First-principles data

orthorhombic Cs2S3(110) grown on tetragonal SnO2(110) by r2SCAN+rVV10 -> interface separation energy 0.647 J m⁻², shortest interatomic distance across the interface 2.70 Å, interface dipole (ID) -2.56 eV
AgZn2F5 (Cmcm) by r²SCAN (remark: without LO-TO splitting) -> highest phonon wavenumber at q = 0 (without LO–TO splitting) 469 cm⁻¹
Au2 Ba1 S1 Se3 Si1 (P1, triclinic) by r2SCAN with spin–orbit coupling (remark: The undoped crystal's own electrons and holes change the coefficient by 10 μV/K or more up to 10¹⁸ per cm³ at 900 K, and the second set's often at heavier doping and lower temperature too. Those values hang on the gap, and on giving electrons and holes the same relaxation time. r2SCAN usually makes a gap too narrow. HSE06 gives these bands a gap of 1.41 eV) -> S (undoped, τ ∝ 1/DOS, 600 K) -549 μV/K, S (undoped, τ ∝ 1/DOS, 900 K) -370 μV/K
Au5 Bi2 F21 (P-1, triclinic) by r2SCAN shifted to the HSE06 gap -> refractive index at 589 nm for light polarized at 33° to b 1.75, RI at 589 nm (48° from the c axis) 1.82, refractive index n at 34° from [100] (λ = 589 nm) 1.85
N1 Ni3 (P-6m2, hexagonal), on the lattice of Mn3N by PBEsol+DMFT -> long-time d-shell moment in the paramagnet (maximum over sites) 0.400 μ_B, maximum instantaneous local moment of a d shell 1.120 μ_B, quasi-particle mass in units of the bare band mass 2.349
film of NiSb on GaN(10-10) by r2SCAN with HSE06 band edges (remark: this method failed its lab check) -> n-type barrier height 0.98 eV, p-type barrier height 2.17 eV
ilmenite-type TlSbO3 (R-3) by r2SCAN+rVV10 and r2SCAN -> electron Fröhlich coupling constant 3.75, electron polaron binding energy Ep 162 meV, electron polaron effective mass 4.4 m_e, hole Fröhlich coupling constant 2.57, stabilisation energy of the hole polaron 109 meV, hole effective mass including the polaron correction 1.4 m_e
FeTi2O5 (Cmcm) by r2SCAN+U -> Néel transition temperature 15 K, mean-field critical temperature 54 K, Weiss constant θ -45 K; vs observed: Néel temperature = 41.8 K (with Fe and Ti partly mixed on their sites, by muon-spin rotation, on single crystals)
ZrMo3B2C2 (Amm2) by r²SCAN -> volume-normalised absorption cross-section of a small spherical particle in water over 400–700 nm 13 μm²/μm³, volume-normalised absorption cross-section of a small spherical particle in water over 700–1350 nm 4.6 μm²/μm³
Ge2 Hf2 Ta1 V1 (Immm, orthorhombic) by r²SCAN -> theoretical band gap including spin-orbit coupling 0.00 eV
Al2 Cu2 S3 Te1 (C2, monoclinic) by r²SCAN -> ΔHf -0.80 eV atom⁻¹
Ga3 Mn1 Rh2 (P4/mmm, tetragonal) by r²SCAN -> 11 component of the elastic stiffness tensor in Voigt notation 250 GPa, 12 component of the elastic stiffness tensor in Voigt notation 82.6 GPa, 13 component of the elastic stiffness tensor in Voigt notation 128 GPa, 33 component of the elastic stiffness tensor in Voigt notation 182 GPa, 44 component of the elastic stiffness tensor in Voigt notation 82.6 GPa, 66 component of the elastic stiffness tensor in Voigt notation 75.5 GPa